Calculations on Rb2BaNpTe4 (P2/m) with r2SCAN+rVV10 yield an energy above hull of 67 meV/atom, a cohesive energy of 3.79 eV/atom, a density of 5.29 g/cm³ and a formation energy with spin-orbit coupling of -1.442 eV/atom.
With r²SCAN, we obtain for Rh8V (I4/mmm, tetragonal) (at 9 GPa) a change in volume of -2.976 %.
With r²SCAN, we obtain for SrSc4Zn5 (P4/mmm) a unscreened plasma energy of free electrons of 3.67 eV, a least unscreened plasma energy over polarisations of 1.71 eV, a lowest plasmon of 12.63 eV, a plasmonic quality −ε1/ε2 at 633 nm of 0.01, a sunlight absorbed by an opaque piece of 46 % and a daylight through a 10 nm film of 29 %.
With r²SCAN, we obtain for AlCMnMo (P-3m1, trigonal) a mean Bader basin volume (Mo) of 15.8 Å³, a mean Bader basin volume (Mn) of 11.4 Å³, a mean Bader basin volume (Al) of 12.7 Å³ and a mean Bader basin volume (C) of 9.2 Å³.
Calculations on Al2TeSe4 (I4/m) with r2SCAN+rVV10 yield an energy above hull of 0.0 meV/atom, a cohesive energy of 3.69 eV/atom, a density of 4.56 g/cm³ and a formation energy with spin-orbit coupling of -0.717 eV/atom.
Calculations on C12H16K2N12O16Zn (C2/m, monoclinic) with r2SCAN+rVV10 yield a distance to the next valence band of 0.01 eV.
With r2SCAN+U, we obtain for CoLi2O8W2 (P-1, triclinic) a shear modulus of 62.1 GPa, a Young's modulus of 159 GPa, a Poisson ratio of 0.28, a density of 6.95 g/cm³, a hydrostatic bulk modulus of 118 GPa and a universal anisotropy index of 0.34.
Calculations on ClF2IPb2 (P4mm, tetragonal) with r2SCAN+rVV10 yield a formation energy of -1.88 eV/atom.
Calculations on La2Ag2O5 (C2/m) (-1.5% biaxial strain in the (100) plane) with SevenNet-l3i5 (machine-learned potential) yield a lowest optical phonon at the zone centre (negative if imaginary) of 62.99 cm⁻¹.
With r²SCAN, we obtain for NiPt2Rh (P4/mmm, tetragonal) a plasma frequency of 7.00 eV, a rms Fermi velocity of 4.62 ×10⁵ m/s, a resistivity times mean free path of 5.69 ×10⁻¹⁶ Ω m², a lowest plasma frequency of 6.38 eV, a highest plasma frequency of 7.28 eV and a resistivity times mean free path along best axis of 5.36 ×10⁻¹⁶ Ω m².
Calculations on amorphous As30Ge11Si11Te48 with r2SCAN+rVV10 (remark: a learned potential made the glass) yield a density of 4.94 g/cm³.
Calculations on a neutral Ir-on-Bi antisite defect in IrAgBi₂O₈ (P2/m) (24-atom supercell) with PBEsol yield a density of states within about 0.4 eV of the Fermi level of 0.527 states/eV per atom.
With r2SCAN with HSE06 band edges, we obtain for V_{Y} in OS2Y2 (P2_1/c, monoclinic) (site 4e at 0.08 0.14 0.32) (remark: further charges may be stable) a zero phonon line (electron capture at charge -2) of 2.49 eV, a relaxation energy (electron capture at charge -2) of 0.66 eV, a mean phonon energy (electron capture at charge -2) of 30 meV, a lower bound on the Huang Rhys factor (electron capture at charge -2) of 21.8, a classical barrier to nonradiative capture (electron capture at charge -2) of 1.28 eV and an emission peak if radiative (electron capture at charge -2) of 1.83 eV.
With an estimate of Ce³⁺'s light (PBEsol ΔSCF and a learned potential's force constants, scaled to measurement), we obtain for GdI4Na (P2/c, monoclinic) an estimated energy of Ce³⁺'s 5d-4f emission of 3.21 eV.
With r²SCAN, we obtain for CoMnNiZn (F-43m, cubic) a volume of 11.7 Å³/atom.
With r2SCAN+rVV10, we obtain for amorphous Zr0.54La0.46O1.493N0.185 (remark: a learned potential made the glass) a Cahill-Pohl minimum thermal conductivity at 300 K of 0.85 W/(m K), a Cahill-Pohl minimum thermal conductivity at high temperature of 0.94 W/(m K), a longitudinal speed of sound of 5.01 km/s and a transverse speed of sound of 2.57 km/s.
Calculations on CHfZr2 (R-3m, rhombohedral) with r²SCAN yield a volume of 18.6 Å³/atom.
Calculations on AuK3Na2O2Te (P-4m2, tetragonal) (+2% biaxial strain in the (001) plane) with HSE06 yield a lattice constant a of 5.238 Å, a lattice constant c of 9.135 Å, a density of 3.445 g/cm³, a mean distance to the nearest neighbour of 2.501 Å, a shortest distance from O to its first shell of neighbours of 1.993 Å and a longest distance from O to its first shell of neighbours of 1.993 Å.
With r²SCAN, we obtain for dilute-limit Mn incorporation in Sn2Zr (Fddd, orthorhombic) (remark: it replaces Sn) a heat of solution at saturation of 0.91 eV, a change of volume of -2.7 Å³ per solute atom and a solute moment of 4.2 μB.
Calculations on the (Sn_{Ga}–Al_{Ga}) defect complex in β-gallium oxide with HSE06 yield a binding energy (positive if they attract) (Fermi level at the host's own trapped hole's level) of 0.01 eV, a binding energy (positive if they attract) (Fermi level at mid-gap) of 0.01 eV, a binding energy (positive if they attract) (Fermi level at the conduction band's bottom) of 0.01 eV and a binding energy (positive if they attract) (between neutral defects) of 0.01 eV.
Calculations on Cu3RbS2 (C2/m, monoclinic) with BEEF-vdW yield a formation energy of -0.51 eV/atom.
Calculations on AlBa2Zn2 (C2/m, monoclinic) with r²SCAN yield a mean Bader charge (Ba) of 1.07 e, a mean Bader charge (Zn) of -1.03 e and a mean Bader charge (Al) of -0.09 e.
Calculations on As2CaO6 (P6_3/mcm, hexagonal) with r²SCAN yield an electron effective mass of 0.52 m_e.
Calculations on neutral V_{In} (site 3 of 4) in As5Ga2In4P (Pmm2, orthorhombic) (24-atom cell) with r²SCAN yield a mean outward shift of the defect site's first shell of neighbours of -0.181 Å and a largest shift of a host atom of 0.239 Å.